## cubic TlRaO3 (Pm-3m)
PBEsol, quasi-harmonic to first order, at constant pressure, with the electrons' part, if any results
PBEsol specific heat at constant pressure at 300 K: 123.5 J/(mol K)

## tetragonal Ca3Mn2AmO8 (P4mm)
r2SCAN+U results
convex hull distance ΔE_hull: 52 meV/atom
DOS at the Fermi level: 0.15 per eV per atom
band value of the electronic specific heat coefficient: 4.9 mJ/(mol K²)
density: 5.89 g/cm^3
ΔHf (incl. SOC): -2.815 eV atom⁻¹

## CeRuSi3 (I4mm)
r2SCAN meta-GGA results
convex hull distance ΔE_hull: 0.0 meV/atom
E_coh: 5.59 eV atom⁻¹
DOS at the Fermi level: 0.75 per eV per atom
band value of the electronic specific heat coefficient: 8.90 mJ/(mol K²)
density: 6.18 g/cm^3
experimental value: Sommerfeld coefficient = 62.5 mJ/(mol K²) (at low temperatures, from the heat capacity, on a polycrystal)

## GaN
r2SCAN meta-GGA results
S_vib at 50 K: 1.2 J/(mol K)
S_vib at 100 K: 6.4 J/(mol K)
S_vib at 200 K: 19.6 J/(mol K)
S_vib at 298 K: 31.8 J/(mol K)
S_vib at 600 K: 60.4 J/(mol K)
S_vib at 1000 K: 84.2 J/(mol K)
experimental value: standard entropy = 36.5 J/(mol K) (powder, 298 K, heat-capacity calorimetry)

## orthorhombic ZrVNb2N4 (Pmm2)
PBEsol+DMFT results
linear specific heat coefficient γ: 12.184 mJ/(mol K²)

## Y3BBi (Pm-3m)
r2SCAN+rVV10 results
convex hull distance ΔE_hull: 69 meV/atom
E_coh: 4.98 eV atom⁻¹
DOS at the Fermi level: 0.53 per eV per atom
band value of the electronic specific heat coefficient: 6.25 mJ/(mol K²)
density: 6.38 g/cm^3
ΔHf (incl. SOC): -0.579 eV atom⁻¹

## amorphous Si0.7B0.3O0.868N0.655
r2SCAN+rVV10 results
remark: a learned potential made the glass
vibrational entropy (300 K): 1.36 k_B per atom
ZPE: 116 meV/atom

## orthorhombic AgPdInO4 (Imma)
r2SCAN meta-GGA results
heat capacity Cv at 50 K: 30.1 J/(mol K)
heat capacity Cv at 100 K: 60.2 J/(mol K)
heat capacity Cv at 200 K: 109.9 J/(mol K)
heat capacity Cv at 298 K: 137.9 J/(mol K)
heat capacity Cv at 600 K: 163.8 J/(mol K)
heat capacity Cv at 1000 K: 170.8 J/(mol K)